Experiment gives Mn3ReO6 (P21/c) an ordered moment of 4.5 μB (for Mn, 10 K, powder neutron diffraction) and an ordered moment of 1 μB (for Re, 10 K, powder neutron diffraction). Calculations on Mn3ReO6 (No. 1) with hybrid DFT (HSE06) yield a sizes of the largest moments within atomic spheres (Mn) of 4.20 μB and a sizes of the largest moments within atomic spheres (Re) of 0.41 μB. With PBEsol+DMFT, we obtain for CsCl-type CoSi (No. 221) a largest lasting moment of a d shell in the paramagnet of 0.264 μB, a largest instantaneous moment of a d shell of 1.314 μB and a mass enhancement of the quasiparticles of 1.443. Calculations on ScPd2Sb (Pmmn) with DFT (r2SCAN) yield a states at Fermi level with spin-orbit coupling of 0.12 per eV per atom. With r2SCAN+U, we obtain for CuNiO2 (No. 12) (600 K) a lattice thermal conductivity of 12 W/(m K), an isotopically pure lattice thermal conductivity of 13 W/(m K), a lattice thermal conductivity in 100 nm grains of 8.3 W/(m K), a lattice thermal diffusivity of 3.1 mm²/s, an isochoric heat capacity of 4.06 MJ/(m³ K) and a heat capacity weighted anharmonic linewidth percent of frequency of 3.4. With rVV10, we obtain for Fe substituting for Ag in AgNCO (Cmcm) (1 in 8) a substitution energy of 0.6 eV. Calculations on Al3Sc2Au2Zn (No. 115) with DFT (PBEsol) (remark: without LO-TO splitting) yield a highest zone-center phonon of 305 cm-1. Calculations on IrGe (No. 62) with DFT (PBEsol) yield a density of 14.26 g/cm³, an energy above competing phases of -5 meV/atom and a states at Fermi level of 0.56 per eV per atom. With DFT (r2SCAN), we obtain for La5RuGe2 (No. 55) a wavelength (dip in reflectance) of 480 nm and a reflectance (dip in reflectance) of 48 %. With DFT (r2SCAN), we obtain for CsLiFeCrV2O9 (No. 11) a density of 3.74 g/cm³, an energy above competing phases of 25 meV/atom and a cohesive energy of 5.39 eV/atom. Experimentally, Cu on GaN has a Schottky barrier for electrons of 1.15 eV (n-type, ideality factor 1.04). With r2SCAN+rVV10 with HSE06 band edges, we obtain for Fm-3m Cu(111) on P63mc GaN(0001)A, fit 3 (remark: this method failed a lab check: a barrier's change between two metals on one substrate) an electron barrier of 1.36 eV and a hole barrier of 1.84 eV. When CdP2 (P43212) is measured, the band gap is 2.02 eV (single crystal, 293 K). Calculations on β-CdP2 (P43212) with r2SCANh yield a calculated band gap of 2.1 eV. With DFT (r2SCAN), we obtain for Ca5Ag2Bi (No. 140) a plasma frequency of 2.10 eV, a rms Fermi velocity of 3.28 ×10⁵ m/s, a resistivity times mean free path of 39.1 ×10⁻¹⁶ Ω m², a lowest plasma frequency of 2.07 eV, a highest plasma frequency of 2.15 eV and a resistivity times mean free path along best axis of 38.4 ×10⁻¹⁶ Ω m².